With r²SCAN, we obtain for GaPt6Si in I-42m, No. 121 a volume per atom of 14.9 Å^3/atom. With GGA-PBEsol, we obtain for Zr8C4N in P-4m2, No. 115 a volume per atom of 15.4 Å^3/atom. Calculations on In3Ga3Se2STe3 in P1 with LDA (remark: doubtful: it relaxed to a cell whose proportions differ from the given one's by over 8%) yield a volume per atom of 26.5 Å^3/atom. Calculations on WZnSiN4 in I212121, No. 24 with r²SCAN yield a volume per atom of 11.8 Å^3/atom. With r²SCAN, we obtain for SnAu7Sr2 in P-4m2, No. 115 a volume per atom of 23.1 Å^3/atom. With r²SCAN, we obtain for NaPt4Si4 in I422 a volume per atom of 17.7 Å^3/atom. Calculations on Sn2Ba3O7 in Cmmm, No. 65 with r2SCAN+rVV10 yield a volume per atom of 15.4 Å^3/atom. With r²SCAN, we obtain for Lu2Na2B2TeO10 in P21/c, No. 14 a volume per atom of 11.7 Å^3/atom. In the lab, it shows a volume of 11.66 Å³/atom (293 K, diffraction). With rev-vdW-DF2, we obtain for Ga2Zn2S2Se3 in P-3m1, No. 164 a volume per atom of 21.5 Å^3/atom. With r2SCAN+rVV10, we obtain for ordered Mg0.75Cd0.25Se in P-43m, No. 215 a volume per atom of 26.6 Å^3/atom. Calculations on YNbGe in P4/nmm with r²SCAN yield a volume per atom of 21.3 Å^3/atom. Calculations on Cd4Sn3SeTe6 in C2/m, No. 12 with r²SCAN yield a volume per atom of 29.1 Å^3/atom.